DFT results

When ZnMg₂O₃ (space group Cmc2₁) is calculated with a hybrid's calculation of manganese's light (HSE06 ΔSCF on r²SCAN+U's structure, scaled to measurement), the photon energy of Mn(II) emission is 2.315 eV.

When CdBaS₂ (space group Pnma) is calculated with a hybrid's calculation of manganese's light (HSE06 ΔSCF on r²SCAN+U's structure, scaled to measurement), the photon energy of Mn(II) emission is 2.149 eV.

We ran a hybrid's calculation of manganese's light (HSE06 ΔSCF on r²SCAN+U's structure, scaled to measurement) on NbTi₈AlCa₁₀Si₁₀O₅₀ (space group P-1) and found that its photon energy of Mn(II) emission is 1.999 eV.